Formula	Space group	Case	Functional	Volume per atom [A^3/atom]	measured
Pd3In	Pm-3m	-	OFR2	15.7	-
HfCuSi	P6_3/mmc	-	SevenNet-0 (machine-learned potential)	15.5	-
HgPuSnCl6	P312	-	r2SCAN+rVV10	30.4	-
Cu4HF3	Pm-3m	-	hybrid DFT (HSE06)	11.1	-
Sr8GaAl2	C2/m	-	DFT (r2SCAN)	39.5	-
HfAl4GeSb	Pm	no spin	DFT (r2SCAN)	21.8	-
CsAg3Hg2SnAs4Se12	P-42c	-	r2SCAN+rVV10	28.2	-
ZrZn	Pnma	-	DFT (LDA)	17.6	ZrZn (Pm-3m): volume = 18.56 Å³/atom (diffraction)
Co3Sn3As4	C2/c	-	r2SCAN+rVV10	17.6	-
CaY2SnO6	R-3	-	DFT (r2SCAN)	14.1	-
Cu15Cd8TiSn8Te16S16	P1	-	r2SCAN+rVV10	25.2	-
Nb4AlSb2	I4/mcm	-	DFT (r2SCAN)	19.6	-